{"formula": "rocksalt MgSe", "sg": "Fm-3m, #225", "xc": "GW (G0W0 from PBEsol)", "calculated VBM–CBM gap [eV]": 2.9, "measured": "MgSe (zinc blende, F-43m): band gap 4.05 eV (300 K)"}
{"formula": "BiInS3", "sg": "Pnma, #62", "xc": "r²SCAN", "elastic shear modulus [GPa]": 18, "Young's modulus [GPa]": 47}
{"formula": "MgHfN2", "sg": "I41/amd", "xc": "r²SCAN", "elastic shear modulus [GPa]": 158, "Young's modulus [GPa]": 377}
{"formula": "(H3O)Na2(HF)(HF2)2F", "sg": "C2/m, #12", "xc": "r²SCAN+rVV10", "E_f [eV/atom]": -1.9}
{"formula": "hcp Mg", "sg": "P63/mmc", "case": "-3% biaxial strain in the (0001) plane", "xc": "MEAM (force field)", "strain-induced change in total energy [meV per atom]": 11.12, "average in-plane stress (tensile positive) [GPa]": -2.749}
{"formula": "K2SiSb2", "sg": "Ibam", "xc": "r²SCAN+rVV10", "volume per atom [Å3/atom]": 35}
{"formula": "KOsMoBr6", "sg": "P3m1, #156", "xc": "r²SCAN", "volume per atom [Å3/atom]": 33}
{"formula": "metacinnabar (HgS)", "xc": "HSE06", "calculated min. direct gap [eV]": 0.36, "measured": "HgS (F-43m): optical gap 0.54 eV (film, absorption edge from transmission and reflection)"}
{"formula": "Ca2SnGeF8", "sg": "P4mm, #99", "case": "lattice parameters set to Sr2SnGeF8 values", "xc": "MS2", "electron effective mass [m0]": 0.81}
{"formula": "HgIn2Se4", "sg": "Pc, #7", "xc": "r²SCAN+rVV10", "electron DOS mass [m0]": 0.12, "lightest principal electron mass [m0]": 0.11, "largest principal value of the conduction-band effective mass tensor [m0]": 0.14, "energy separation to the next conduction band at the CBM [eV]": 0.92, "valence-band DOS effective mass [m0]": 1.42, "lowest hole effective mass in any crystal direction [m0]": 1.10}
{"formula": "CoNi2Cu2", "sg": "I4/mmm", "case": "(110) surface, 5.3 Å film", "xc": "GGA-PBEsol", "mean distance to the closest neighbouring atom [Å]": 2.424, "film thickness t from the outermost nuclear positions [Å]": 3.522, "minimum atomic pair distance r_min [Å]": 2.383}
{"formula": "InCl", "sg": "Fm-3m, #225", "xc": "r²SCAN", "density [g/cc]": 3.841, "mean distance to the closest neighbouring atom [Å]": 3.191, "cell parameter a [Å]": 6.381, "mean In-site bond distance (CN = 6) [Å]": 3.191, "measured": "InCl (P213): density 4.19 g/cm³ (yellow form)"}
{"formula": "Hf3As2", "sg": "Pnma", "xc": "r²SCAN", "E_f [eV/atom]": -1.0}
{"formula": "HfNi2ZnSb2", "sg": "I-42d, #122", "xc": "r²SCAN", "E_f [eV/atom]": -0.5}
{"formula": "K2MgI4", "sg": "I4/mmm, #139", "xc": "GGA-PBEsol", "θD from the mean sound velocity [K]": 120.1}
{"formula": "cristobalite-type GeO2", "sg": "P41212, #92", "xc": "GGA-PBEsol", "E_f [eV/atom]": -1.6, "measured": "GeO2 (quartz type, P3121): formation enthalpy -131.7 kcal/mol"}